{"compound": "CoNiAlSi2", "space_group": "P3m1", "method": "r²SCAN", "V/N [Å³/atom]": 12.2}
{"compound": "C7H8Se", "space_group": "P2_1, No. 4", "method": "HSE06+D3(BJ)", "V/N [Å³/atom]": 10.6}
{"compound": "LaGaSe2", "space_group": "R-3m", "method": "HSE", "V/N [Å³/atom]": 29.7}
{"compound": "Sc2Au6Zn", "space_group": "P42/mnm", "method": "r²SCAN", "V/N [Å³/atom]": 17.6}
{"compound": "MgTiSb2O8", "space_group": "Cmm2", "method": "r²SCAN", "V/N [Å³/atom]": 11.1}
{"compound": "SnNbO4", "space_group": "Cm", "method": "r²SCAN", "V/N [Å³/atom]": 13.2}
{"compound": "MgSc2SiS6", "space_group": "R-3, No. 148", "method": "r²SCAN", "V/N [Å³/atom]": 19.5}
{"compound": "OsTeSe", "space_group": "Pmn21", "method": "r²SCAN", "V/N [Å³/atom]": 20.9}
{"compound": "KCu2(SeO4)2(OH)2", "space_group": "C2/m, No. 12", "method": "r²SCAN", "V/N [Å³/atom]": 15.2}
{"compound": "TiCo5Ge4", "space_group": "P4/mmm, No. 123", "method": "PET-OMat-S (machine-learned potential)", "V/N [Å³/atom]": 12.7}
{"compound": "Ba4ScPu3O12", "space_group": "C2/m", "method": "r²SCAN+U", "V/N [Å³/atom]": 16.2}
{"compound": "C15 LaRu2", "space_group": "Fd-3m", "method": "revTPSS", "V/N [Å³/atom]": 18.4, "observed": "volume 19.05 Å³/atom (diffraction)"}
{"compound": "ordered Sn0.125Ge0.25Si0.625", "space_group": "Pmm2, No. 25", "method": "r²SCAN0+SOC", "V/N [Å³/atom]": 22.1}
{"compound": "elpasolite Cs2KGaF6", "method": "MACE-MPA-0 (machine-learned potential)", "V/N [Å³/atom]": 19.1}
{"compound": "CrSn6Ge6Te13", "space_group": "P1", "method": "GGA-PBEsol", "V/N [Å³/atom]": 27.9}
{"compound": "MgHfZn17", "space_group": "R3m, No. 160", "method": "r²SCAN", "V/N [Å³/atom]": 14.9}